First-principles data

At the DFT-r2SCAN level, Ca$_5$Ni$_2$Pb in I4/mcm, no. 140 (ISPIN = 1) shows a formation energy per atom of -0.29 eV/atom.
According to vdW-DF2, Ge$_2$Si in I-4m2, no. 119 (remark: doubtful: it includes the strain energy of another functional's geometry) has a formation energy per atom of 0.08 eV/atom.
At the DFT-r2SCAN level, Zr$_4$GaC$_3$ in R-3m, no. 166 shows a formation energy per atom of -0.94 eV/atom.
According to MACE-MPA-0 (machine-learned potential), WGeSi in I4mm, no. 107 has a formation energy per atom of -0.13 eV/atom.
According to MACE-MPA-0 (machine-learned potential), SnGeO$_4$ in Pmn2$_1$, no. 31 has a formation energy per atom of -1.76 eV/atom.
At the DFT-r2SCAN level, Li$_4$NiSn in P6/mmm, no. 191 shows a formation energy per atom of -0.21 eV/atom.
At the DFT-PBEsol level, MgPbSe$_2$ in R-3m, no. 166 shows a formation energy per atom of -0.86 eV/atom.
At the DFT-r2SCAN level, La$_3$Lu$_4$Pd$_2$Ag$_3$ in P4/mmm, no. 123 shows a formation energy per atom of -0.45 eV/atom.
At the DFT-PBE level, Sc$_3$Pt$_4$Al$_4$ in Immm, no. 71 shows a formation energy per atom of -1.05 eV/atom.
According to DFT-r2SCAN, Ti$_2$Ni$_2$GeSi in Pmc2$_1$, no. 26 has a formation energy per atom of -0.79 eV/atom.
According to DFT-r2SCAN, LiNi$_3$O$_4$ in Pm-3m, no. 221 has a formation energy per atom of -1.29 eV/atom.
According to DFT-r2SCAN, Sc$_3$B$_2$NS in R3m, no. 160 has a formation energy per atom of -1.56 eV/atom.
According to DFT (LDA), 1T-titanium ditelluride in P-3m1, no. 164 has a formation energy per atom of -0.72 eV/atom. Experiment gives it a formation enthalpy of -50.9 kcal/mol.
According to PET-OMat-S (machine-learned potential), TaNbMo in P3m1, no. 156 has a formation energy per atom of -0.07 eV/atom.
According to DFT-r2SCAN, CuSi$_2$P$_3$ in Imm2, no. 44 has a formation energy per atom of -0.27 eV/atom.
According to r2SCAN+rVV10, Ag$_2$Te (silver(I) telluride) in Pn-3m, no. 224 (ISPIN = 1) has a formation energy per atom of 0.21 eV/atom. Measurements on Ag2Te (P21/c) find a formation enthalpy of -37.22 kJ/mol (tabulated standard enthalpy of formation).
At the DFT-r2SCAN level, glaserite-type rubidium lutetium double phosphate shows a formation energy per atom of -2.78 eV/atom.
At the DFT-r2SCAN level, Cs$_2$ZnCo$_2$S$_4$ in P4$_2$/nnm, no. 134 shows a formation energy per atom of -0.91 eV/atom.
At the r2SCAN+rVV10 level, K$_2$BaO$_2$ in P-3m1, no. 164 shows a formation energy per atom of -1.82 eV/atom.
At the DFT-PBEsol level, CaCu$_2$Al$_2$ in I4/mmm, no. 139 shows a formation energy per atom of -0.27 eV/atom.
According to DFT-PBEsol, KNa$_3$O$_2$ in Pn-3m, no. 224 has a formation energy per atom of -1.13 eV/atom.
According to DFT-PBEsol, BAl2AsSb2 in I-4m2 has a formation energy per atom of 0.07 eV/atom.
According to r2SCAN+rVV10, PbGe$_2$Br$_6$ in P-31m, no. 162 has a formation energy per atom of -0.69 eV/atom.
According to HSE06+D3, NaSrSb in Pnma, no. 62 has a formation energy per atom of -1.01 eV/atom.